## BaSr (Pm-3m)
PET-OMAD-S (machine-learned potential) results
mean coefficient of linear thermal expansion at T = 300 K: -9.455 ×10⁻⁶ K⁻¹
Grüneisen parameter at 300 K: -0.379
Cp (300 K): 49.66 J/(mol K)
entropy at 298.15 K: 117.56 J/(mol K)

## beta-brass (CuZn) (#221)
GGA-PBEsol results
mean coefficient of linear thermal expansion at T = 300 K: 17.82 ×10⁻⁶ K⁻¹
Grüneisen parameter at 300 K: 2.315
Cp (300 K): 49.60 J/(mol K)
entropy at 298.15 K: 72.20 J/(mol K)
observed: heat capacity = 49.2 J/(mol K) (298 K)

## TiNbC2 (#123)
PET-OMAD-S (machine-learned potential) results
mean coefficient of linear thermal expansion at T = 300 K: 7.074 ×10⁻⁶ K⁻¹
Grüneisen parameter at 300 K: 1.910
Cp (300 K): 72.80 J/(mol K)
entropy at 298.15 K: 61.12 J/(mol K)

## Mg2Ag2BiSb (#115)
PET-OMAD-S (machine-learned potential) results
mean coefficient of linear thermal expansion at T = 300 K: 18.34 ×10⁻⁶ K⁻¹
Grüneisen parameter at 300 K: 1.894
Cp (300 K): 149.40 J/(mol K)
entropy at 298.15 K: 254.28 J/(mol K)

## rock-salt ScS
GGA-PBEsol results
mean coefficient of linear thermal expansion at T = 300 K: 12.16 ×10⁻⁶ K⁻¹
Grüneisen parameter at 300 K: 1.829
Cp (300 K): 46.30 J/(mol K)
entropy at 298.15 K: 52.90 J/(mol K)

## ordered ScSe0.25S0.75 (#221)
PET-OMAD-S (machine-learned potential) results
mean coefficient of linear thermal expansion at T = 300 K: 11.05 ×10⁻⁶ K⁻¹
Grüneisen parameter at 300 K: 1.627
Cp (300 K): 45.88 J/(mol K)
entropy at 298.15 K: 53.58 J/(mol K)

## rock-salt SrO (#225)
GGA-PBEsol results
mean coefficient of linear thermal expansion at T = 300 K: 12.82 ×10⁻⁶ K⁻¹
Grüneisen parameter at 300 K: 1.640
Cp (300 K): 45.76 J/(mol K)
entropy at 298.15 K: 54.84 J/(mol K)
observed: linear thermal expansion coefficient = 13.5 10⁻⁶/K (NaCl type), Grüneisen parameter = 1.68 (rock-salt, thermodynamic, from thermal expansion, compressibility and specific heat), heat capacity = 45.4 J/(mol K) (B1, 298 K), standard entropy = 54.4 J/(mol K) (298.15 K, evaluated compilation)

## Mg4PbSi (#123)
GGA-PBEsol results
mean coefficient of linear thermal expansion at T = 300 K: 16.45 ×10⁻⁶ K⁻¹
Grüneisen parameter at 300 K: 1.447
Cp (300 K): 142.26 J/(mol K)
entropy at 298.15 K: 191.88 J/(mol K)

## zinc-blende InP (F-43m)
GGA-PBE results
mean coefficient of linear thermal expansion at T = 300 K: 5.655 ×10⁻⁶ K⁻¹
Grüneisen parameter at 300 K: 0.706
Cp (300 K): 45.68 J/(mol K)
entropy at 298.15 K: 65.56 J/(mol K)
observed: linear thermal expansion coefficient = 4.6 10⁻⁶/K (sphalerite, 300 K), Grüneisen parameter = 0.6 (high-temperature value, thermal expansion), heat capacity = 45.2 J/(mol K) (zincblende, 300 K, labelled c_v), standard entropy = 59.8 J/(mol K) (298 K)

## Na (#229), bcc starting configuration
PET-OMAD-S (machine-learned potential) results
remark: doubtful
mean coefficient of linear thermal expansion at T = 300 K: 61.62 ×10⁻⁶ K⁻¹
Grüneisen parameter at 300 K: 1.316
Cp (300 K): 26.33 J/(mol K)
entropy at 298.15 K: 49.56 J/(mol K)
observed: linear thermal expansion coefficient = 70 10⁻⁶/K (at STP), Grüneisen parameter = 1.25 (293 K, from expansion), heat capacity = 28.4 J/(mol K) (293 K), standard entropy = 51.3 J/(mol K) (298.15 K, evaluated compilation)

## zinc-blende GaSb (F-43m)
PET-OMAD-S (machine-learned potential) results
mean coefficient of linear thermal expansion at T = 300 K: 6.760 ×10⁻⁶ K⁻¹
Grüneisen parameter at 300 K: 0.699
Cp (300 K): 47.88 J/(mol K)
entropy at 298.15 K: 78.62 J/(mol K)
observed: linear thermal expansion coefficient = 6.35 10⁻⁶/K (300 K, handbook value), Grüneisen parameter = 0.75 (high-temperature value, thermal expansion), heat capacity = 48.5 J/(mol K) (298.15 K), standard entropy = 18.18 cal/(mol K) (298.15 K)

## rock-salt PbTe
GGA-PBEsol results
mean coefficient of linear thermal expansion at T = 300 K: 18.20 ×10⁻⁶ K⁻¹
Grüneisen parameter at 300 K: 1.999
Cp (300 K): 50.98 J/(mol K)
entropy at 298.15 K: 108.56 J/(mol K)
observed: linear thermal expansion coefficient = 19.8 10⁻⁶/K (cubic, 300 K), Grüneisen parameter = 2.03 (rocksalt, X-ray diffraction), heat capacity = 50.2 J/(mol K) (rocksalt, 300 K), standard entropy = 110 J/(mol K) (298.15 K, evaluated compilation)

## chernovite (YAsO4)
GGA-PBEsol results
mean coefficient of linear thermal expansion at T = 300 K: 3.957 ×10⁻⁶ K⁻¹
Grüneisen parameter at 300 K: 0.672
Cp (300 K): 111.66 J/(mol K)
entropy at 298.15 K: 114.72 J/(mol K)
observed: heat capacity = 120.75 J/(mol K) (single crystal, 298.15 K)

## zinc-blende GaN (F-43m)
GGA-PBEsol results
mean coefficient of linear thermal expansion at T = 300 K: 3.884 ×10⁻⁶ K⁻¹
Grüneisen parameter at 300 K: 0.846
Cp (300 K): 35.60 J/(mol K)
entropy at 298.15 K: 32.80 J/(mol K)
observed: GaN (2H, P63mc): linear thermal expansion coefficient = 5.6 10⁻⁶/K; GaN (P63mc): standard entropy = 36.5 J/(mol K) (powder, 298 K, heat-capacity calorimetry); GaN (wurtzite, P63mc): heat capacity = 35.3 J/(mol K) (300 K)

## villiaumite (NaF)
GGA-PBE results
mean coefficient of linear thermal expansion at T = 300 K: 33.79 ×10⁻⁶ K⁻¹
Grüneisen parameter at 300 K: 1.578
Cp (300 K): 47.78 J/(mol K)
entropy at 298.15 K: 53.60 J/(mol K)
observed: linear thermal expansion coefficient = 33.5 10⁻⁶/K (cubic, single crystal), Grüneisen parameter = 1.57 (298.15 K, thermodynamic), heat capacity = 47.19 J/(mol K) (cubic, single crystal), standard entropy = 51.21 J/(mol K) (298 K)

## KI (#225)
GGA-PBE results
mean coefficient of linear thermal expansion at T = 300 K: 44.96 ×10⁻⁶ K⁻¹
Grüneisen parameter at 300 K: 1.625
Cp (300 K): 52.60 J/(mol K)
entropy at 298.15 K: 109.82 J/(mol K)
observed: linear thermal expansion coefficient = 40.3 10⁻⁶/K (cubic), Grüneisen parameter = 1.63 (298.15 K, thermodynamic), heat capacity = 52.9 J/(mol K) (298 K), standard entropy = 106.32 J/(mol K) (298.15 K)

## ordered YCd0.25Hg0.75 (#229)
GGA-PBEsol results
mean coefficient of linear thermal expansion at T = 300 K: 13.38 ×10⁻⁶ K⁻¹
Grüneisen parameter at 300 K: 1.695
Cp (300 K): 51.42 J/(mol K)
entropy at 298.15 K: 98.60 J/(mol K)

## diamond-cubic Ge (Fd-3m)
GGA-PBEsol results
mean coefficient of linear thermal expansion at T = 300 K: 5.922 ×10⁻⁶ K⁻¹
Grüneisen parameter at 300 K: 0.711
Cp (300 K): 23.23 J/(mol K)
entropy at 298.15 K: 32.54 J/(mol K)
observed: linear thermal expansion coefficient = 6.1 10⁻⁶/K (cubic), Grüneisen parameter = 0.72 (298 K), heat capacity = 23.1 J/(mol K) (298 K), standard entropy = 31.1 J/(mol K) (cubic, 298 K)

## Cu (#225)
GGA-PBEsol results
mean coefficient of linear thermal expansion at T = 300 K: 14.19 ×10⁻⁶ K⁻¹
Grüneisen parameter at 300 K: 2.037
Cp (300 K): 24.24 J/(mol K)
entropy at 298.15 K: 31.24 J/(mol K)
observed: linear thermal expansion coefficient = 17 10⁻⁶/K (cubic, 298 K), Grüneisen parameter = 1.96 (derived from expansion, compressibility and heat capacity), heat capacity = 24.5 J/(mol K) (300 K), standard entropy = 33.2 J/(mol K) (298 K)

## CsCl-type TaW
GGA-PBEsol results
mean coefficient of linear thermal expansion at T = 300 K: 5.324 ×10⁻⁶ K⁻¹
Grüneisen parameter at 300 K: 1.732
Cp (300 K): 49.02 J/(mol K)
entropy at 298.15 K: 69.64 J/(mol K)

## rock-salt NbC (#225)
GGA-PBE results
mean coefficient of linear thermal expansion at T = 300 K: 6.325 ×10⁻⁶ K⁻¹
Grüneisen parameter at 300 K: 2.053
Cp (300 K): 38.28 J/(mol K)
entropy at 298.15 K: 36.76 J/(mol K)
observed: linear thermal expansion coefficient = 7.02 10⁻⁶/K (NaCl type, 273 to 1273 K), heat capacity = 36.23 J/(mol K) (single crystal, 298 K), standard entropy = 36.401 J/(mol K) (298 K)

## Zn4Se3S (P-43m)
GGA-PBEsol results
mean coefficient of linear thermal expansion at T = 300 K: 7.029 ×10⁻⁶ K⁻¹
Grüneisen parameter at 300 K: 0.802
Cp (300 K): 188.00 J/(mol K)
entropy at 298.15 K: 275.76 J/(mol K)

## Sr3Ga3SiGe2H3 (R3)
GGA-PBEsol results
mean coefficient of linear thermal expansion at T = 300 K: 14.10 ×10⁻⁶ K⁻¹
Grüneisen parameter at 300 K: 1.208
Cp (300 K): 233.3 J/(mol K)
entropy at 298.15 K: 330.2 J/(mol K)

## ordered Sc0.5In0.5N (#123)
GGA-PBEsol results
mean coefficient of linear thermal expansion at T = 300 K: 9.715 ×10⁻⁶ K⁻¹
Grüneisen parameter at 300 K: 2.004
Cp (300 K): 41.34 J/(mol K)
entropy at 298.15 K: 41.28 J/(mol K)